Calculated properties

Crystal; Space group; System; experimental value; Theory; Remark; Result
Cd6SeTe5; P-4m2; -; -; B3PW91; -; calculated band gap 1.79 eV
ScGa3N4; Cm; -; -; the study of doping limits (r²SCAN, against HSE06's band edges); -; "n-type doping limit below the conduction band minimum -0.91 eV; Fermi-level limit for hole doping, measured upward from the top of the valence band 0.84 eV; higher of the two doping limits, each measured into the gap from its band edge 0.84 eV"
Ga3S4; I41/amd; Cd substituting for Ga (4-fold site), 1 in 12; -; OFR2; doubtful: it includes the strain energy of another functional's geometry; energy of substitution -0.62 eV
C2H8ClNOPb; P-1; -; -; r²SCAN+rVV10; -; mean atomic volume 12.4 Å^3/atom
Mg3NiRu2Sn3; P-62m; -; -; r2SCAN meta-GGA; -; "average Bader charge of Mg 1.57 e; average Bader charge of Ni -1.69 e; average Bader charge of Ru -1.18 e; average Bader charge of Sn -0.22 e"
Ge2P6SiZn3; C2; -; -; HSE06 hybrid DFT; -; enthalpy of formation -0.28 eV per atom
ZrTi3Sb2As2; P3m1; -; -; r2SCAN meta-GGA; -; "reflectance (λ = 450 nm) 48 %; reflectance (λ = 550 nm) 47 %; reflectance (λ = 633 nm) 50 %; reflectance (λ = 650 nm) 49 %"
GdPt2; Fd-3m; -; net moment = 2.33 μB/atom (roughly, by magnetic measurements); r2SCAN meta-GGA; -; magnetic moment per atom 2.38 μ_B/atom